Computed values

Within r2SCAN+rVV10, AuSb2S2 (P21/m) is found to have a single-crystal elastic constant C44 of 29.6 GPa, a single-crystal elastic constant C55 of 7.4 GPa, a single-crystal elastic constant C66 of 12.7 GPa, a single-crystal elastic constant C15 of 3.4 GPa, a single-crystal elastic constant C25 of 12.3 GPa and a single-crystal elastic constant C35 of 13.5 GPa. Within DFT-HSE06, Na2InGaBr4 (P2/m) is found to have a calculated smallest direct gap of 3.20 eV and a calculated Eg (with SOC) of 2.98 eV. K3Tl2RhO6 (C2/m) was studied in DFT-r2SCAN, where its CBM effective mass equals 0.72 mₑ. Experiment gives BiMgVO5 (P21/c) a density of 5.455 g/cm³ (powder, calculated from X-ray cell, X-ray diffraction). Within DFT-r2SCAN, BiMgVO5 (P21/c) is found to have an energy above the convex hull of 0.0 meV/atom, a cohesive energy of 5.22 eV atom⁻¹, a volumetric mass density of 5.44 g/cc and an E_form (SOC) of -2.306 eV atom⁻¹. Ti4AgGa5 (P4/mmm) was studied in DFT-r2SCAN, where its unscreened plasma frequency equals 4.25 eV, its √⟨v_F²⟩ equals 4.49 ×10⁵ m/s, its product of resistivity and mean free path equals 12.7 ×10⁻¹⁶ Ω m², its lowest plasma frequency ωp equals 3.43 eV, its largest principal value of ωp equals 4.61 eV and its resistivity–mean free path product along the best axis equals 10.9 ×10⁻¹⁶ Ω m². Ba2Pd6AuB (R-3m) was studied in DFT-r2SCAN, where its interband ε2 at 3 eV equals 8.6 and its interband ε2 at 5 eV equals 5.1. Within DFT-PBEsol, BaSrMg4 (F-43m) is found to have a min. optical phonon freq. at Γ (imag. as negative) of 91.74 cm⁻¹, a λep of 0.466 and an electron mean free path λ (300 K) of 4.595 nm. Within DFT-r2SCAN, ScFe6Sn4Ge2 (P6/mmm) is found to have a DOS at EF with SOC of 0.40 per eV per atom. The (101) surface of Co4Si (I4/m) (terminated by half a layer of Si, with Co beneath) was studied in DFT-r2SCAN, where its local magnetic moment of the topmost Co atoms equals 1.79 μ_B. Zn (0001)/Al-terminated Ti3AlC2 (0001) was studied in r2SCAN+rVV10, where its work of separation equals 1.85 J/m², its wetting angle equals 0 ° and its separation between the metal and substrate slabs equals 2.29 angstrom. Within r2SCAN+rVV10, the Nb2Se3 (10-1) [P21/m]/BaTiO3 (110) [P4mm] interface (remark: this method failed a lab check: work of separation) is found to have a work of separation of 0.69 J/m². Cs3Pu2ZrTe6 (C2/m) was studied in r2SCAN+rVV10, where its largest sphere-integrated spin magnetisation equals 5.12 μ_B. Within DFT (LDA), LiHF2 (R-3m) is found to have a polycrystalline shear modulus in the Voigt-Reuss-Hill approximation of 15.22 GPa, a modulus of elasticity (Hill average) of 42.19 GPa and a Poisson's ratio νH in the Hill approximation of 0.386. Experiment gives GdAlO3 (Pnma) a volume of 10.38 Å³/atom (295 K, diffraction). gadolinium orthoaluminate (GdAlO3) (R-3c) was studied in DFT-r2SCAN, where its volume per atom equals 10.3 Å³ per atom. a RbTbSe2 (10-14) [R-3m]/TiPtSn (110) [F-43m] junction was studied in r2SCAN+rVV10 with HSE06 band edges (remark: 4f levels left out), where its valence-band edge of the film above that of the substrate equals -1.35 eV and its conduction-band edge of the film above that of the substrate equals -0.01 eV. Within DFT-r2SCAN, Ba2Pt4AuSn3 (P-4m2) is found to have a volume per atom of 24.0 Å³ per atom. 3R-CaGe2 (R-3m) was studied in DFT-r2SCAN, where its critical temperature for superconductivity with Coulomb parameter μ* = 0.10 equals 0.00 K and its critical temperature for superconductivity with Coulomb parameter μ* = 0.16 equals 0.00 K. Within r2SCAN+rVV10 with HSE06 band edges, Au (111)/Mg2SiO4 (100) is found to have a Schottky barrier Φn of 4.42 eV. LaPt2In2 (I4/mmm) was studied in DFT-r2SCAN, where its La-5d N(EF) per eV per La atom equals 0.77, its La-4f N(EF) per eV per La atom equals 0.13, its Pt-5d N(EF) per eV per Pt atom equals 0.35, its In-5s N(EF) per eV per In atom equals 0.081 and its In-5p N(EF) per eV per In atom equals 0.54. Interstitial magnesium in wolframite-type magnesium molybdate (at the chemical potential limit most favorable to the defect) was studied in r2SCAN with HSE06 band edges (remark: further charges may be stable), where its defect formation energy E^f for a mid-gap Fermi level equals -0.78 eV. NaCl-type cadmium(II) selenide was studied in DFT-r2SCAN, where its number of electrons in occupied 4d states per Cd atom equals 10, its occupied Cd 4d band center relative to the Fermi level equals -8.30 eV, its number of electrons in occupied 4p states per Se atom equals 5.2 and its occupied Se 4p band center relative to the Fermi level equals -2.26 eV. CaPt5 (P6/mmm) was studied in DFT-r2SCAN, where its critical temperature for superconductivity with Coulomb parameter μ* = 0.10 equals 0.23 K and its critical temperature for superconductivity with Coulomb parameter μ* = 0.16 equals 0.00 K. Within PBE0, a defect pair of aluminum replacing zirconium and tantalum replacing zirconium in monoclinic zirconium oxide (P21/c) is found to have a binding energy (energy cost of separating the pair) for Al_{Zr}^0 + Ta_{Zr}^+ -> (Al_{Zr}-Ta_{Zr})^+ of 0.15 eV, a binding energy (energy cost of separating the pair) for Al_{Zr}^- + Ta_{Zr}^+ -> (Al_{Zr}-Ta_{Zr})^0 of 0.38 eV and a binding energy (energy cost of separating the pair) for Al_{Zr}^- + Ta_{Zr}^0 -> (Al_{Zr}-Ta_{Zr})^- of 0.14 eV. Within DFT-r2SCAN, TbCo3Ga2 (P6/mmm) is found to have a G-modulus of 58.6 GPa, a Young's modulus E of 153 GPa, a Poisson's ratio of 0.31, a volumetric mass density of 8.90 g/cc, a bulk modulus of 133 GPa and a universal anisotropy factor AU of 0.05.